Calculated properties

Task: estimate the r2SCAN+rVV10 result for PbSr2BaTe4 in Pmmm, no. 47.
Answer: density 5.63 g/cm³, energy above competing phases 22 meV/atom and cohesive energy 4.05 eV/atom

Task: estimate the r²SCAN result for Al2B12H12 in Fm-3.
Answer: mean electron mass 0.91 electron masses

Q: What does HSE12 give for Co3Fe3Pd2Pt2 in Pmm2, no. 25 (1 + 1 superlattice)?
A: The density of states within about 0.4 eV of the Fermi level is 0.289 states/eV per atom, the spin polarisation near the Fermi level is -31.87 % and the largest spin moment on one atom is 3.539 μB.

Task: estimate the r²SCAN result for Al6Mn6Y in Imm2, no. 44.
Answer: plasma frequency 1.76 eV, rms Fermi velocity 1.97 ×10⁵ m/s, resistivity times mean free path 35.2 ×10⁻¹⁶ Ω m², lowest plasma frequency 1.65 eV, highest plasma frequency 1.92 eV and resistivity times mean free path along best axis 29.4 ×10⁻¹⁶ Ω m²

Task: estimate the r²SCAN result for PbAgLi2F8 in Cmmm, no. 65.
Answer: energy above hull 57 meV/atom, cohesive energy 3.58 eV/atom, density 5.25 g/cm³ and formation energy with spin-orbit coupling -2.229 eV/atom

In experiments on C7H7ClO4 (P-1), the volume is 10.36 Å³/atom (120 K, diffraction).
Q: What does HSE06+D3(BJ) give for C7H7ClO4 in P-1, no. 2?
A: The volume is 10.4 Å³ per atom.

Q: What does r2SCAN+rVV10 shifted to the HSE06 gap give for Cs3Sb2Br9 in P-3m1, no. 164?
A: The refractive index at 589 nm (across c) is 2.43 and the refractive index at 589 nm (along c) is 2.45.

Task: estimate the r²SCAN result for UCd2PbO6 in R-3, no. 148.
Answer: electron density of states mass 47 m_e, effective density of conduction states at 300 K 8e+21 per cm³, distance to the next conduction band 0.45 eV, hole mass 2.3 m_e, hole density of states mass 2.9 m_e and effective density of valence states at 300 K 1.2e+20 per cm³

Task: estimate the r²SCAN result for K3CeF7 in Cm.
Answer: electrons per atom (filled shells, K 3p) 6.0, band centre from the valence band top (filled shells, K 3p) -9.19 eV, electrons per atom (filled shells, Ce 5d) 1.2, band centre from the valence band top (filled shells, Ce 5d) -1.80 eV, electrons per atom (filled shells, Ce 4f) 0.8 and band centre from the valence band top (filled shells, Ce 4f) -0.84 eV

Q: What does G0W0@r2SCAN give for Al2ZnTe4 in I-4, no. 82?
A: The computed band gap by G0W0 is 2.94 eV.

Q: What does r²SCAN give for ScIrAl in Pnma?
A: The energy of formation is -1.04 eV per atom.

Q: What does r²SCAN give for BiIn2Au8 in P-1, no. 2?
A: The electrons per atom (filled shells, Bi 6s) is 1.9, the band centre from the Fermi level (filled shells, Bi 6s) is -10.86 eV, the electrons per atom (filled shells, Bi 6p) is 3.3 and the band centre from the Fermi level (filled shells, Bi 6p) is -3.51 eV.

Q: What does r²SCAN give for Mn6LuGe6 in P6/mmm, no. 191?
A: The interband ε2 (3 eV) is 17 and the interband ε2 (5 eV) is 13.

Q: What does r2SCAN+U give for FeCuF6 in Fm-3m, no. 225?
A: The volume is 13.6 Å³ per atom.

Q: What does OFR2 give for Pt3Ge in Pm-3m, no. 221 (on the lattice of Ni3Ge)?
A: The density of states within about 0.2 eV of the Fermi level is 0.274 states/eV per atom and the mean Fermi velocity is 4.878 10⁵ m/s.

Q: What does HSE give for geversite (PtSb2) (-1.5% biaxial strain in the (001) plane)?
A: The energy relative to the unstrained cell is 9.556 meV/atom and the mean in-plane stress, positive in tension is -4.666 GPa.

Task: estimate the r2SCAN with HSE06 band edges result for lanthanum on the strontium site in Nb2Sr4O9 in P63/m, no. 176 (site 2b at 0 0 0) (remark: further charges may be stable).
Answer: unpaired electrons (charge +1) 0.00 and unpaired electrons (charge 0) 1

Q: What does r2SCAN with HSE06 band edges give for oxygen on the fluorine site in CuBaSF in P4/nmm, no. 129?
A: The transition level above valence band (0/-1) is 0.12 eV and the transition level below conduction band (0/-1) is 2.64 eV.

Task: estimate the r2SCAN+rVV10 result for AlGaZnS4 in I-4, no. 82.
Answer: lattice thermal conductivity along a at 300 K by the Boltzmann equation in r2SCAN 11.94 W/(m K), lattice thermal conductivity along b at 300 K by the Boltzmann equation in r2SCAN 11.94 W/(m K), lattice thermal conductivity along c at 300 K by the Boltzmann equation in r2SCAN 15.06 W/(m K), free path beyond which half of the heat is carried at 300 K by the Boltzmann equation in r2SCAN 185.9 nm, mean lattice thermal conductivity with one isotope of each element at 300 K by the Boltzmann equation in r2SCAN 13.34 W/(m K) and share of the heat-carrying phonons' scattering that is by four-phonon collisions at 300 K by the Boltzmann equation in r2SCAN 6.6 %

Q: What does r2SCAN and r2SCAN+rVV10 give for ZnK2Br4 in P21, no. 4 (remark: signs depend on the cell's orientation)?
A: The Pockels coefficient (r61) is -0.12 pm/V and the Pockels coefficient (r41) is 0.04 pm/V.

Task: estimate the GGA-PBEsol result for Zr4C3N in Cmmm, no. 65.
Answer: density of states within about 0.2 eV of the Fermi level 0.199 states/eV per atom

Task: estimate the r2SCAN+rVV10 with HSE06 band edges result for interstitial Li in WO(P2O7) in C2/m (remark: further charges may be stable).
Answer: zero phonon line (hole capture at charge 0) 2.60 eV, relaxation energy (hole capture at charge 0) 0.82 eV, mean phonon energy (hole capture at charge 0) 117 meV, lower bound on the Huang Rhys factor (hole capture at charge 0) 7.1, classical barrier to nonradiative capture (hole capture at charge 0) 0.96 eV and emission peak if radiative (hole capture at charge 0) 1.78 eV

Task: estimate the r²SCAN result for MgBa2Si2O7 in P-421m, no. 113 (at 600 K).
Answer: median free path (heat carriers) 18 nm, median speed (heat carriers) 2.6 km/s and median lifetime (heat carriers) 7.0 ps

Task: estimate the r²SCAN result for AlCuTeSe in Cc, no. 9 (remark: signs depend on the cell's orientation).
Answer: Pockels coefficient (r42) -1.57 pm/V, Pockels coefficient (r51) 1.50 pm/V, Pockels coefficient (r23) -1.39 pm/V, Pockels coefficient (r13) 1.35 pm/V, Pockels coefficient (r53) 1.05 pm/V and Pockels coefficient (r31) 0.68 pm/V

Q: What does r²SCAN give for LaNi2GeN in Cmcm?
A: The reflectance (450 nm) is 42 %, the reflectance (550 nm) is 48 %, the reflectance (633 nm) is 54 % and the reflectance (650 nm) is 55 %.

Q: What does r2SCAN+rVV10 give for I-42d SiO2(110) on I-4 ZnIn2Se4(100)?
A: The work of separation is 0.31 J/m², the shortest distance across is 1.87 Å and the interface dipole is -1.23 eV.

Q: What does r²SCAN give for Mn3AlC2 in P63/mmc?
A: The unscreened plasma energy of free electrons is 2.91 eV, the least unscreened plasma energy over polarisations is 0.78 eV, the lowest plasmon is 12.77 eV, the sunlight absorbed by an opaque piece is 48 %, the daylight through a 10 nm film is 20 % and the width of hyperbolic range is 0.07 eV.

Q: What does r²SCAN give for Ta2Ni2Ga in Cmmm?
A: The volume is 14.1 Å³ per atom.

Q: What does r²SCAN give for Ca2VH6 in Fm-3m?
A: The mean electron mass is 1.40 electron masses.

Q: What does r2SCAN+rVV10 give for a RbSmO2(0001)/ZnO(0001)A junction, lattice match 2?
A: The work of separation is 0.588 J/m², the shortest distance across is 2.78 Å and the interface dipole is -1.72 eV.

Q: What does r2SCAN+rVV10 give for Nb3P4 in Cm, no. 8?
A: The density is 6.01 g/cm³, the energy above competing phases is 23 meV/atom, the cohesive energy is 5.89 eV/atom and the states at Fermi level is 0.17 per eV per atom.

Task: estimate the r2SCAN+rVV10 with HSE06 band edges result for AlNbO4(001) contacted by LaPd3(100) (remark: this method failed a lab check: a barrier's change between two metals on one substrate).
Answer: electron barrier 0.96 eV and hole barrier 4.16 eV